According to r2SCAN+rVV10, the cesium dysprosium chloride CsDy$_2$Cl$_7$ (Pnma, orthorhombic) has a cell volume per atom of 28.4 Å³ per atom.

At the PBEsol level, Sr2ZrAlO6 (Fm-3m) shows a cell volume per atom of 12.4 Å³ per atom.

According to r²SCAN, the iron molybdenum oxide Fe$_2$MoO$_6$ (R3m, rhombohedral) has a cell volume per atom of 13.5 Å³ per atom.

According to AM05, the Rh-Cu compound RhCu$_3$ (Pmm2, orthorhombic) has a cell volume per atom of 12.0 Å³ per atom.

According to r²SCAN, MoPt8 (I4/mmm) has a cell volume per atom of 15.2 Å³ per atom.

At the r²SCAN level, the sodium thallium hafnium fluoride NaTlHfF$_6$ (P$\bar{3}$1c, trigonal) shows a cell volume per atom of 18.7 Å³ per atom.

Measurements on SrGa2O4 (P21/c) find a volume of 14.42 Å³/atom (diffraction). At the r²SCAN level, the strontium gallium oxide SrGa$_2$O$_4$ (P2$_1$/c, monoclinic) shows a cell volume per atom of 14.3 Å³ per atom.

According to r²SCAN, V3GeC2 (P63/mmc) has a cell volume per atom of 10.8 Å³ per atom.

According to OFR2, Cr2Cu3Ge (P63/mmc) (remark: not the ground state) has a cell volume per atom of 13.3 Å³ per atom.

According to HSE06, Sc3Ga2Al2N7 (R3m) (+1.2% uniaxial strain along [11-20]) has a cell volume per atom of 9.9 Å³ per atom.

At the r²SCAN level, a chemically disordered alloy of (Ga$_{0.9165}$Gd$_{0.0835}$)$_2$O$_3$ (C2/m, monoclinic) shows a cell volume per atom of 11.0 Å³ per atom.

At the LDA level, La3ZnN (P4/mmm) shows a cell volume per atom of 23.3 Å³ per atom.